composition	volume of the conventional unit cell (lab-measured)
Ru2Zr (C14, P63/mmc, Z = 4)	194.9 Å³, or 16.24 Å³ per atom
C14H8CuF4N4O4 (P-1, 35 atoms per cell, 293 K, diffraction)	386.8 Å³, or 11.05 Å³ per atom
LaMnSi2 (Cmcm, 16 atoms per cell, powder X-ray diffraction)	301.8 Å³, or 18.86 Å³ per atom
PrOsPO (P4/nmm, 8 atoms per cell)	133.2 Å³, or 16.65 Å³ per atom
Mn2VAl (Fm-3m, 16 atoms per cell)	205.1 Å³, or 12.82 Å³ per atom
ZrBe2 (AlB2 type, P6/mmm, Z = 1)	41.07 Å³, or 13.69 Å³ per atom
La21Mn8Bi7C12 (Fm-3m, Z = 4, 295 K, diffraction)	4580 Å³, or 23.86 Å³ per atom
Ba2InSbO6 (cubic, Fm-3m, 40 atoms per cell, doubled perovskite cell)	565.4 Å³, or 14.14 Å³ per atom
MgWN2 (P63/mmc, Z = 2, laboratory powder XRD)	77.68 Å³, or 9.71 Å³ per atom
K2PH4O5 (Cc, Z = 8, 100 K, diffraction)	1161 Å³, or 12.09 Å³ per atom
Th2Au (I4/mcm, Z = 4)	327.6 Å³, or 27.30 Å³ per atom
La3Ni4Ge4 (Immm, 22 atoms per cell, X-ray diffraction)	425.8 Å³, or 19.35 Å³ per atom
LuNi4 (P3112, 45 atoms per cell, diffraction)	626.6 Å³, or 13.92 Å³ per atom
Mg10Ge3H4O18 (Pnn2, Z = 2, diffraction)	651.4 Å³, or 9.31 Å³ per atom
BaZrS3 (Pnma, 20 atoms per cell, powder X-ray diffraction)	495.3 Å³, or 24.76 Å³ per atom
NdCoO3 (cubic, Pm-3m, Z = 1)	53.58 Å³, or 10.72 Å³ per atom
YbTi2Al20 (CeCr2Al20 type, Fd-3m, Z = 8, powder X-ray diffraction)	3166 Å³, or 17.21 Å³ per atom
GeV4S8 (cubic lacunar spinel, F-43m, 52 atoms per cell, 300 K, synchrotron powder XRD)	900.7 Å³, or 17.32 Å³ per atom
ZrS2 (CdI2 type, P-3m1, 3 atoms per cell)	69.22 Å³, or 23.07 Å³ per atom
NdMg2 (Fd-3m, 24 atoms per cell, diffraction)	651.9 Å³, or 27.16 Å³ per atom
ErSbPd (F-43m, 12 atoms per cell, single crystal, single-crystal X-ray diffraction)	271.1 Å³, or 22.59 Å³ per atom
Cu2HgI4 (β, I-42m, Z = 2)	452.7 Å³, or 32.33 Å³ per atom
Ga4Sm9 (Ga4Sm9 type, I4/m, Z = 2)	724.4 Å³, or 27.86 Å³ per atom
C9H7NO4Zn (C2/c, Z = 4, 293 K, diffraction)	821.9 Å³, or 9.34 Å³ per atom
KClF4 (KBrF4 type, I4/mcm, 24 atoms per cell)	417.8 Å³, or 17.41 Å³ per atom
K2Hg3Ge2Se8 (Aea2, Z = 4, diffraction)	1710 Å³, or 28.50 Å³ per atom
Mn2AlB2 (Cmmm, 10 atoms per cell, diffraction)	93.5 Å³, or 9.35 Å³ per atom
HgI2 (P42/nmc, 6 atoms per cell, diffraction)	234.6 Å³, or 39.11 Å³ per atom
Cu2Sb (P4/nmm, Z = 2, 295 K, powder XRD)	97.7 Å³, or 16.28 Å³ per atom
IrSbS (P213, Z = 4, X-ray diffraction)	218.9 Å³, or 18.24 Å³ per atom
BaTiO3 (Pm-3m, Z = 1, diffraction)	64.29 Å³, or 12.86 Å³ per atom
MoC (face-centred cubic, Fm-3m, 8 atoms per cell, quenched from Mo-C melt, alongside Mo2C)	78.4 Å³, or 9.80 Å³ per atom